Simulation summary

With DFT (PBEsol), we obtain for TiW2 intermetallic (I4/mmm, no. 139) a (ρλ)_ab of 5.389 10⁻¹⁶ Ω m² and a ρλ product along [001] of 12.00 10⁻¹⁶ Ω m². With MACE-MPA-0 (machine-learned potential), we obtain for rock-salt TmN (applied [001]–[110] shear of +2.4%) a total energy per atom referenced to zero strain of 3.336 meV per atom and a shear stress τ of 3.224 GPa. Calculations on Cu5Zn2Sc2S8 (copper zinc scandium sulfide) (Pm, no. 6) with r2SCAN meta-GGA yield a D_calc of 4.34 g/cm3, a decomposition energy (negative if stable) of 23 meV per atom, a cohesive energy of 4.17 eV atom⁻¹ and a N(E_F) of 0.14 per eV per atom. Calculations on LaSI (Pmmn, no. 59) with r2SCAN+D4 yield a magnetic moment per atom of 0.00 μB per atom. With PET-OMat-S+D3(BJ) (machine-learned potential), we obtain for ceria (CeO2) (+0.75% isotropic strain within the (001) plane) an atomic volume of 13.5 A^3/atom. As measured, unstrained CeO2 (Fm-3m) has a volume of 13.20 Å³/atom (diffraction). With DFT (PBEsol), we obtain for Nd3CuSnS7 (P63) a D_calc of 5.35 g/cm3. As measured, it has a density of 5.267 g/cm³ (hexagonal, calculated from X-ray cell). Calculations on a sheet of rhombohedral Bi2Se3 (R-3m) (1 layer) with r2SCAN+D3(BJ) yield a cleavage energy E_cl of 0.31 J/m². With WC, we obtain for the (100) surface of TaWGe4 (Cmmm) (9.4 Å film) an electron work function of 4.17 eV. Calculations on marcasite RuP2 with r2SCAN meta-GGA (remark: doubtful) yield a hole effective mass (harmonic mean over directions) of 0.337 m₀. Calculations on AlZrTe (aluminum zirconium telluride) (P4/nmm, no. 129) with the learned potential PET-MAD, at its own relaxed structure and not DFT's yield an equilibrium volume V_0 from a machine-learned potential of 22.39 A^3/atom, a MLIP formation energy of -0.752 eV atom⁻¹ and an energy above competing phases from a machine-learned potential of 100 meV per atom. With DFT (PBEsol), we obtain for RbIrAs (P4/nmm) an Allen–Dynes logarithmic average frequency of 11.6 meV and a λ × mean-squared phonon energy of 77 meV². With r2SCAN+rVV10, we obtain for Zr2Bi intermetallic (I4/mmm, no. 139) a hyperbolic window width ΔE of 0.00 eV, a C* (CIE L*C*h) of 6, a lightness L* of 73, an a* (+ red, − green) of 3, a CIE 1976 colour parameter b* of 5 and a minimum ħω_p over polarizations of 2.43 eV.